compound, symmetry, system, theory, remark, result, measured
Bi2SnGa4Se, #121, in the Ga4SnSb2Se lattice, DFT (LDA), -, softest optical mode frequency at q = 0 (negative if unstable) 35.52 1/cm, -
Sr2U(SeH)Se4, Cmc21, -, r2SCAN+rVV10, -, average Bader volume per Sr atom 19.3 Å^3; average Bader volume per U atom 19.9 Å^3; average Bader volume per H atom 6.2 Å^3; average Bader volume per Se atom 33.8 Å^3, -
RhAgRbCl6, #149, -, r2SCAN+rVV10, -, formation energy per atom -1.1 eV per atom, -
TiNpFeO6, #102, -, r2SCAN+U, -, "in-plane (ab) hole effective mass 9.2 m0; c-axis hole mass mh,c 3.9 m0", -
CrAg6F12, #148, -, DFT (r2SCAN), -, Cr–F nearest-neighbor distance 1.88 angstrom; Ag–F nearest-neighbor distance 2.15 angstrom, -
Mo3CsO9, #12, -, r2SCAN+U, -, formation energy per atom -2.0 eV per atom, -
BiNiLa, #216, -, DFT (r2SCAN), -, static εr 24, -
Pt3RuY2Ge4, #115, -, DFT (r2SCAN), -, stiffness coefficient c11 211 GPa; stiffness coefficient c12 119 GPa; stiffness coefficient c13 130 GPa; stiffness coefficient c33 200 GPa; stiffness coefficient c44 54.7 GPa; stiffness coefficient c66 69.1 GPa, -
Sr4Li4As3P, #6, at a pressure of 2 GPa, PBEsol+D3(BJ), -, average electron effective mass 0.51 m0, -
PtTlAsO6, #149, -, vdW-DF2, doubtful: it includes the strain energy of another functional's geometry, formation energy per atom -0.7 eV per atom, -
BaSrH2Se, Cmcm, -, DFT (r2SCAN), -, Ba 5p electron count per atom (filled states) 6.0; occupied Ba 5p band centre relative to the VBM -12.02 eV; H 1s electron count per atom (filled states) 1.6; occupied H 1s band centre relative to the VBM -1.11 eV; Se 4p electron count per atom (filled states) 5.5; occupied Se 4p band centre relative to the VBM -1.18 eV, -
GdMg2MnH8, P-3m1, -, DFT (r2SCAN), -, saturation magnetisation μ_0M_s 0.79 T, -
Tm11Ce4S22, #12, -, DFT (r2SCAN), -, formation energy per atom -2.4 eV per atom, -
wurtzite-derived Mg2SbN3, -, -, TASK, -, average electron effective mass 0.29 m0, -
Cu2CdSiSe4, Pmn21, -, r2SCAN + SOC, "The undoped crystal's own electrons and holes change the coefficient by 10 μV/K or more up to 10¹⁸ per cm³ at 900 K, and the second set's often at heavier doping and lower temperature too. Those values hang on the gap, and on giving electrons and holes the same relaxation time. r2SCAN usually makes a gap too narrow. HSE06 gives these bands a gap of 1.53 eV", undoped electrical conductivity over relaxation time at 600 K 0.0021 ×10¹⁸ per Ω m s; undoped electrical conductivity over relaxation time at 900 K 0.052 ×10¹⁸ per Ω m s, -
CrTiIrO6, P42nm, -, r2SCAN+U shifted to the HSE06 gap, -, zero-frequency electronic refractive index 3.49; ε∞ 12.2; n at 589 nm 2.52; static electronic birefringence 0.014; Δn(589 nm) 0.299; direct absorption edge (α = 1 μm⁻¹) 0.97 eV, -
La4Si2O7Se3, #141, "lanthanum-site vacancy, 16h site at (0, 0.01, 0.33)", r2SCAN with HSE06 band edges, further charges may be stable, unpaired-spin count for q = +1 0.00; unpaired-spin count for q = -2 1; unpaired-spin count for q = -3 0.00, -
RbHfTe2, R-3m, no spin, DFT (r2SCAN), -, formation energy per atom -1.0 eV per atom, -
PdSiSeS2, #12, -, r2SCAN+rVV10, -, electron effective mass along b 0.34 m0; electron effective mass at 3° from the normal to the ab plane 0.45 m0; me* (3° from [100]) 3.0 m0, -
AlLiGe, #216, self-trapped hole (STH), DFT (r2SCAN), no self-trapped carrier was found, self-trapping energy 0.00 eV, -
Co3Y, #166, -, DFT (r2SCAN), -, N(EF) 0.88 per eV per atom, -
P-6m2 NbN(10-10) on R-3m CaCN2(01-12), -, -, r2SCAN+rVV10, this method failed a lab check: work of separation, interface separation energy 0.749 J/m^2, -
SrNa6Br8, #225, -, hybrid DFT (HSE06), -, calculated bandgap energy 5.5 eV, -
FrBiTe2, R-3m, -, r2SCAN+rVV10, -, effective mass of conduction electrons within the a–b plane 0.13 m0; me*[001] 0.96 m0, -
Nb2Co3Ni3, Pmmm, -, DFT (r2SCAN), -, L* (CIELAB colour) 85; CIELAB red-green coordinate a* 1; CIELAB b* 0.00; CIELAB chroma C* 1, -
fergusonite lutetium niobate, -, "niobium antisite on the lutetium site, growth conditions most conducive to defect formation", r2SCAN with HSE06 band edges, further charges may be stable, E_form at the VBM (q = +2) -6.09 eV, -
rhombohedral boron nitride, -, +2% strain applied along the [11-20] axis, r2SCAN+rVV10, without LO-TO splitting, highest optical phonon frequency at Γ 1338 1/cm, "unstrained BN (rhombohedral, ABC stacking, R3m): highest zone-centre phonon = 1366 cm⁻¹ (powder, Raman spectroscopy)"
V5Sn12S22, #2, -, r2SCAN+rVV10, -, mean atomic volume 21 A^3/atom, -
Ti3FeNi2, P4/mmm, -, DFT (r2SCAN), -, average imaginary part of the interband relative permittivity (800–2500 nm) 32, -
LaMgAuTe3, P21/m, -, r2SCAN+rVV10, -, stiffness coefficient c11 55.1 GPa; stiffness coefficient c12 24.0 GPa; stiffness coefficient c13 40.0 GPa; stiffness coefficient c22 97.4 GPa; stiffness coefficient c23 39.0 GPa; stiffness coefficient c33 48.9 GPa, -
monoclinic zirconia, -, zirconium-site gallium next to zirconium-site strontium, hybrid DFT (HSE06), the host may rearrange around Ga_Zr–Sr_Zr(-1), metastable ε(2-/-) − Ev 2.09 eV; metastable Ec − ε(2-/-) 3.12 eV, -
Ag2Ba3S4, #12, -, r2SCAN and r2SCAN+rVV10, -, ε∞ 5.68; ionic dielectric constant 9.28; index of refraction 2.38; Δn 0.028; reflectance R (hν < Eg) 0.167; clamped-ion polarisability 34.3 Å³ per formula unit, -